Within DFT (PBEsol), In<sub>3</sub>GaAl<sub>2</sub>Sb<sub>6</sub> (Cm) (-2.4% uniaxial strain along [100]) is found to have a calculated smallest direct gap of 0.283 eV.
Zr3GeO8 (Immm) was studied in PBE0@PBE, where its calculated smallest direct gap equals 4.612 eV.
ordered Cd<sub>0.5</sub>Zn<sub>0.5</sub>SnO<sub>2</sub> (P4mm) (at 2 GPa) was studied in r²SCAN+D3(BJ), where its calculated smallest direct gap equals 1.345 eV.
Within HSE06@PBE, SiO2 (P6222) (+3% uniaxial strain along [0001]) is found to have a calculated smallest direct gap of 7.565 eV. When unstrained SiO2 (P42/mnm) is measured, the optical gap is 8.75 eV (single crystal, 290 K, optical absorption threshold).
ordered In<sub>0.5</sub>Al<sub>0.5</sub>N (Pna2<sub>1</sub>) was studied in mBJ, where its calculated smallest direct gap equals 2.519 eV. As measured, In0.5Al0.5N (alloy, wurtzite, P63mc) has an optical gap of 2.56 eV (film, sputtered on sapphire, degenerate n-type 10^20-10^21 cm-3, Burstein-Moss shifted).
a GaBO<sub>2</sub>S(010) slab (Ima2) (18.0 Å film) was studied in HSE06@PBE, where its calculated smallest direct gap equals 2.245 eV.
ordered Sc<sub>0.5</sub>Al<sub>0.5</sub>N (P-4m2) (on the lattice of GaAlN2) was studied in DFT (PBE), where its calculated smallest direct gap equals 2.907 eV.
GaAlBN<sub>3</sub> (P3m1) (at 6 GPa) was studied in DFT (PBE), where its calculated smallest direct gap equals 3.362 eV.
Within r²SCAN0, SrMg<sub>2</sub>Sb<sub>2</sub> (P-3m1) is found to have a calculated smallest direct gap of 3.229 eV.
zinc-blende GaAs (F-43m) (-1.5% uniaxial strain along [110]) was studied in GW (G0W0@PBEsol), where its calculated smallest direct gap equals 1.282 eV. Experiment gives unstrained GaAs (zincblende, F-43m) a band gap of 1.4 eV.
cubic lithium antimonide was studied in DFT (PBE), where its calculated smallest direct gap equals 2.261 eV. When Li3Sb (Fm-3m) is measured, the smallest direct gap is 3.1 eV (film, optical).
ZnCS<sub>3</sub> (R-3c) was studied in r2SCAN meta-GGA, where its calculated smallest direct gap equals 1.339 eV.
Within HSE06@PBE, Na3As-type sodium antimonide is found to have a calculated smallest direct gap of 1.043 eV. Experimentally, Na3Sb (P63/mmc) has a band gap of 1.1 eV (α).
Within HSE06 hybrid DFT, ordered GaP<sub>0.5</sub>Sb<sub>0.5</sub> (I-42d) (on the lattice of Ga2PAs) is found to have a calculated smallest direct gap of 1.689 eV.
carbon (C) (Fd-3m) (-0.8% uniaxial strain along [001]) was studied in RPBE, where its calculated smallest direct gap equals 5.397 eV. Experimentally, unstrained C (diamond, Fd-3m) has a smallest direct gap of 7.02 eV (single crystal, 295 K, reflectance).
Within rVV10, GaAl2BN4 (I-42m) (+1.6% biaxial strain in the (100) plane, other dimensions held) is found to have a calculated smallest direct gap of 3.188 eV.
Within HSE06@PBE, barium indium niobate (Ba<sub>2</sub>InNbO<sub>6</sub>) (P4/mmm) is found to have a calculated smallest direct gap of 3.412 eV.
LGSe (LiGaSe<sub>2</sub>) (I-42d) was studied in PBE0, where its calculated smallest direct gap equals 3.898 eV. Experimentally, it has a band gap of 3.4 eV (powder, optical band gap).
Ca3SbN (Pm-3m) (+1% uniaxial strain along [110]) was studied in HSE06@PBE, where its calculated smallest direct gap equals 1.314 eV.
Within GW (G0W0@PBEsol), ordered Ga<sub>1.5</sub>Al<sub>0.5</sub>O<sub>3</sub> (Cm) is found to have a calculated smallest direct gap of 4.466 eV. In experiments on Ga1.5Al0.5O3 (alloy, monoclinic beta, C2/m), the band gap is 5.15 eV (film, XPS energy loss onset).
cubic cadmium(II) fluoride (+2.25% biaxial strain in the (001) plane) was studied in GW (G0W0@PBE), where its calculated smallest direct gap equals 5.989 eV. Experiment gives unstrained CdF2 (Fm-3m) a smallest direct gap of 8.4 eV.
Within HSE06@PBE, sphalerite (zinc sulphide) (-0.75% uniaxial strain along [111]) is found to have a calculated smallest direct gap of 3.399 eV. When unstrained ZnS (sphalerite, F-43m) is measured, the band gap is 3.6 eV.
Within GW (G0W0@PBE), tin tetrafluoride (SnF<sub>4</sub>) (I4/mmm) is found to have a calculated smallest direct gap of 6.708 eV.
cadmium telluride (CdTe) was studied in HSE03, where its calculated smallest direct gap equals 1.274 eV. As measured, it has a band gap of 1.4 eV (298 K, direct).